Crystal	Space group	System	observed	Theory	Remark	Calculated smallest direct gap [eV]
ZrAgGa	F-43m	-	-	HSE06	-	0.268
MoCu2O4	Fd-3m	-	-	LC-ωPBE	-	7.515
AuNa5Cl4	C2/m	-	-	HSE06	-	3.263
Bi2Ca2RbCs	P4mm	-	-	HSE06	-	1.742
stannite ZnCu2GeS4	-	-	band gap = 2.25 eV (stannite, 300 K, direct)	HSE06	-	1.770
ε-FeSi	-	at a pressure of 12 GPa	FeSi (cubic FeSi (B20), P213) at ambient pressure: smallest direct gap = 0.07 eV (single crystal, 7 K, spectroscopic ellipsometry)	GW (G0W0 from PBE)	doubtful	0.286
GaAl2Se3	C2/m	using the Al2GaS3 cell parameters	-	HSE06+D3	-	2.625
Au2Cs3Br	Immm	at a pressure of 1 GPa	-	HSE06	-	3.181
Sb4Se4I3Cl	Cm	-	-	GW (G0W0 from r2SCAN)	-	1.152
S	P3221	-	-	HSE06+D3	-	3.642
Cu3TlSe2	C2/m	-	-	HSE06	-	1.121
1T-HfS2	P-3m1	sheet, 3 layers	-	PBE0@PBE	-	3.663